First-principles data

Q: What does DFT-PBEsol give for TiAl2 (Cmcm)?
A: The incompressibility is 110 GPa.

Task: estimate the DFT-PBE result for rock-salt NaBr (Fm-3m) (at 6 GPa).
Answer: incompressibility 45 GPa
When NaBr (NaCl structure, Fm-3m) at ambient pressure is measured, the bulk modulus is 19.9 GPa (298 K, adiabatic).

Q: What does PET-OMAD-S (machine-learned potential) give for PdAuSn8 (C222)?
A: The incompressibility is 61 GPa.

Q: What does r2SCAN+U give for V$_4$Zr$_5$MgF$_{30}$ (No. 2)?
A: The incompressibility is 7 GPa.

Q: What does DFT-r2SCAN give for Ga$_2$BeO$_4$ (No. 6)?
A: The incompressibility is 146 GPa.

Task: estimate the DFT-PBEsol result for rhombohedral aluminum carbide (No. 166).
Answer: incompressibility 165 GPa
Measurements on it find a bulk modulus of 233 GPa.

Task: estimate the r2SCAN+rVV10 result for InRbCs$_2$Cl$_6$ (No. 225).
Answer: incompressibility 21 GPa

Task: estimate the r2SCAN+rVV10 result for rhodium triantimonide (No. 204).
Answer: incompressibility 102 GPa
In the lab, RhSb3 (Im-3) shows a bulk modulus of 95 GPa (skutterudite, powder, 298 K, Birch fit below 10 GPa, B0' fixed at 6, high-pressure XRD).

Task: estimate the PET-OMAD-S (machine-learned potential) result for ordered Hf$_{0.5}$Zr$_{0.5}$C (No. 123).
Answer: incompressibility 224 GPa

Q: What does DFT-PBEsol give for ordered In$_{0.5}$Al$_{0.5}$N (No. 160) (+1% biaxial strain in the (0001) plane)?
A: The incompressibility is 153 GPa.

Task: estimate the PET-OMAD-S (machine-learned potential) result for nitratine (NaNO3) (R-3c).
Answer: incompressibility 28 GPa
When NaNO3 (R-3c) is measured, the bulk modulus is 25.8 GPa (nitratine, single crystal, diamond-anvil single-crystal XRD).

Task: estimate the DFT-r2SCAN result for VSr$_2$SiO$_6$ (No. 225) (no spin).
Answer: incompressibility 213 GPa

Task: estimate the r2SCAN+rVV10 result for TlScO2 (R-3m) (no spin).
Answer: incompressibility 117 GPa

Q: What does DFT-PBEsol give for zinc selenide (at 0.5 GPa)?
A: The incompressibility is 68 GPa.
Experimentally, ZnSe (F-43m) at ambient pressure has a bulk modulus of 64.57 GPa.

Q: What does DFT-r2SCAN give for ZrPbO$_4$ (No. 13)?
A: The incompressibility is 150 GPa.

Task: estimate the DFT-PBE result for WHfC$_2$ (No. 194).
Answer: incompressibility 308 GPa

Task: estimate the DFT-r2SCAN result for TaNaO$_2$ (No. 194).
Answer: incompressibility 172 GPa

Task: estimate the SevenNet-l3i5 (machine-learned potential) result for CaCP2 (R-3m) (remark: doubtful: it relaxed to a cell whose proportions differ from the given one's by over 8%).
Answer: incompressibility 41 GPa

Task: estimate the DFT-r2SCAN result for ReWB$_4$ (No. 187).
Answer: incompressibility 338 GPa

Q: What does r2SCAN+rVV10 give for CsAuO2 (Cmcm)?
A: The incompressibility is 32 GPa.

Task: estimate the DFT-PBE result for L12 ScAl3 (Pm-3m).
Answer: incompressibility 87 GPa
In the lab, it shows a bulk modulus of 91.5 GPa (L12 ordered cubic, 298 K).

Q: What does r2SCAN+U give for manganese(III) sulfate (No. 2)?
A: The incompressibility is 51 GPa.

Q: What does MACE-MPA-0 (machine-learned potential) give for Ag2ReTcO8 (silver rhenium technetium oxide) (I-4)?
A: The incompressibility is 28 GPa.

Task: estimate the DFT-r2SCAN result for MoGaB (I41/amd).
Answer: incompressibility 227 GPa

Q: What does DFT-r2SCAN give for BeLi$_2$O$_2$ (No. 122)?
A: The incompressibility is 109 GPa.

Q: What does DFT-r2SCAN give for ZnLi$_6$Ge$_2$ (No. 156)?
A: The incompressibility is 40 GPa.

Q: What does MACE-MPA-0 (machine-learned potential) give for Sc3BBi (Pm-3m)?
A: The incompressibility is 65 GPa.

Q: What does DFT-PBEsol give for ZnMg$_3$Li$_4$As$_4$ (No. 215)?
A: The incompressibility is 51 GPa.

Q: What does PET-OMAD-S (machine-learned potential) give for FeSeS (No. 31)?
A: The incompressibility is 145 GPa.

Q: What does DFT-PBEsol give for AlRhNi (No. 156)?
A: The incompressibility is 198 GPa.

Q: What does SevenNet-0 (machine-learned potential) give for AuInAg$_2$ (No. 123)?
A: The incompressibility is 90 GPa.

Q: What does DFT-PBE give for ordered Ta$_{0.5}$Nb$_{0.5}$P (No. 7)?
A: The incompressibility is 197 GPa.